Formula; Space group; System; experimental value; Theory; Volume [Å³ per atom]
SiS2; #15; -; SiS2 (I-42d): volume 21.34 Å³/atom (diffraction); rev-vdW-DF2; 24.1
CeYO2I2; #99; -; -; r2SCAN+rVV10; 24.6
ε-Ag3Sn; -; -; volume 18.49 Å³/atom (diffraction); PET-OMat-S (machine-learned potential); 19.5
La2AgAu4Ge3; #115; -; -; r²SCAN; 21.3
Ca2AgPt3; R-3m; -; -; PBEsol; 18.8
Hf5TaVC3; #156; P = 1.5 GPa; -; vdW-DF2; 16.7
ScCu2Al3; #191; -; -; PBEsol; 15.4
ordered In0.4Ga0.6As0.4Sb0.6; #160; -; -; LC-ωPBE; 27.0
SrAuSn3; #107; -; -; r²SCAN; 27.8
BaZn2Sb2; Pnma; -; -; HSE06+D3; 26.3
NiZn2O4; #74; -0.75% isotropic strain within the (010) plane; -; PBEsol; 10.0
Na2Ta4O11; R-3c; -; volume 11.99 Å³/atom (diffraction); LDA; 11.7
Sc2Si4O11; #2; P = 1.5 GPa; -; r2SCAN+D3(BJ); 13.9
C7H11N3O2S; #2; -; volume 9.66 Å³/atom (298 K, diffraction); r2SCAN+rVV10; 8.9
AlNbCN; #12; -; -; PBEsol; 10.0
Ti10B5CSi4; #6; +1% strain applied along the [100] axis; -; PET-MAD-S 1.6 (machine-learned potential); 13.3
K4CuTeO6; P-1; -; -; r2SCAN+U; 15.0
C14H13Cl2NO2S; #2; -; -; r2SCAN+rVV10; 10.4
CmTlPo2; #166; -; -; r2SCAN+rVV10; 37.2
Ge3Si4C3; Cm; +1.5% biaxial strain in the (100) plane; -; r²SCAN; 14.6
Nb2CSb MAX phase; P63/mmc; -; -; PBEsol; 15.5
Nb3Mo2Co; #123; -; -; r2SCAN+rVV10; 15.8
Rh3Ir5; #25; -; -; r²SCAN; 14.0
CuAuAgZn4; #10; -; -; PBEsol; 15.1
o-Fe7C3; #62; -; volume 9.31 Å³/atom (diffraction); r²SCAN; 9.1
Y2WMoSi2C; #8; +2% strain applied along the [001] axis; -; PBEsol; 17.3
BaZnTi2O6; C2/c; -; -; r²SCAN; 15.4
InGa3Sn3; #148; -; -; r²SCAN; 24.0
Mg2Pt3Si; #166; -; -; r²SCAN; 16.0
Lu3InC; #194; -; -; r²SCAN; 22.2
Au8In; #12; -; -; r²SCAN; 17.9
FeCo2Sn; #123; -1.6% isotropic strain within the (001) plane; -; PBEsol; 12.8